DFT results

compound & space group & case & method & result & expt. \\
\hline
W2Mo & C2/m & - & DFT (r2SCAN) & absorption of a small sphere in water (400 to 700 nm) 9.7 μm²/μm³; absorption of a small sphere in water (700 to 1350 nm) 5.3 μm²/μm³ & - \\
C18H14N2S4 & P21/c & +1% biaxial strain in the (100) plane & HSE06+D3(BJ) & volume 11.2 Å³ per atom & unstrained C18H14N2S4 (P21/c): volume 11.28 Å³/atom (295 K, diffraction) \\
BaIr & P63/mmc & - & DFT (r2SCAN) & volume 30.3 Å³ per atom & - \\
YRhIr2Ga4 & R-3m & - & DFT (r2SCAN) & calculated band gap with spin-orbit coupling 0.00 eV & - \\
Cd2Be3S3Se2 & R3m & - & DFT (r2SCAN) & volume 19.6 Å³ per atom & - \\
C34H24F6MnN4O8 & P-1 & - & r²SCAN+rVV10 & nearest neighbours (Mn–O) 2.11 Å & - \\
Ca2RhIrZn & Imm2 & - & DFT (r2SCAN) & field gradient Vzz (Ca) -3.12 ×10²¹ V/m²; field gradient's asymmetry (Ca) 0.80; quadrupole coupling size (Ca) 3.08 MHz; highest NQR line (Ca) 0.615 MHz; field gradient's asymmetry (Rh) 1 & - \\
SrAg2NpBr8 & P-1 & - & r²SCAN+rVV10 & magnetisation 0.092 T & - \\
ScAgO2 & P63/mmc & at 4 GPa & GW (G0W0 from r²SCAN) & calculated band gap 3.73 eV & ScAgO2 (R-3m) at ambient pressure: optical gap 3.8 eV (powder, diffuse reflectance) \\
SrRh6GeAs3 & P-6m2 & - & DFT (r2SCAN) & elastic constant (C11) 287 GPa; elastic constant (C12) 117 GPa; elastic constant (C13) 140 GPa; elastic constant (C33) 254 GPa; elastic constant (C44) 67.1 GPa & - \\
MoAlP & I4mm & - & DFT (r2SCAN) & absorption of a small sphere in water (400 to 700 nm) 4.9 μm²/μm³; absorption of a small sphere in water (700 to 1350 nm) 1.1 μm²/μm³ & - \\
SrZr(BO3)2 & P63/m & - & DFT (r2SCAN) & electronic permittivity by r2SCAN 3.20 & - \\